Simulation summary

- ZrP2 (space group Pnma): r²SCAN+rVV10 volume 17 A^3/atom; vs experimental value: volume = 16.69 Å³/atom (diffraction)
- tetragonal InScCu2S4 (space group I-42m): hybrid DFT (HSE06) calculated band gap 2.2 eV